First-principles data

* Cu2Sb-type manganese aluminum germanide: phonons alone in PBEsol, with the spins held in order, at 300 K electronic mean free path ℓ (300 K, phonon scattering only) 10.4 nm, phonon contribution to the electrical resistivity at room temperature 42.97 μΩ·cm [measured: resistivity 148 μΩ cm (in the basal plane, 300 K, four-probe)]
* Ni7Co5 (Cmmm): phonons alone in PBEsol, with the spins held in order, at 300 K electronic mean free path ℓ (300 K, phonon scattering only) 70.4 nm, phonon contribution to the electrical resistivity at room temperature 2.00 μΩ·cm